Laboratory data

When KAlH4 (Pnma, 24 atoms per cell, powder, 295 K) is measured, the unit cell volume is 377.9 Å³, or 15.75 Å³ per atom.

Researchers measured Mg2SiO4 (Pnma, 28 atoms per cell, 298 K, diffraction) and found that its unit cell volume is 289.2 Å³, or 10.33 Å³ per atom.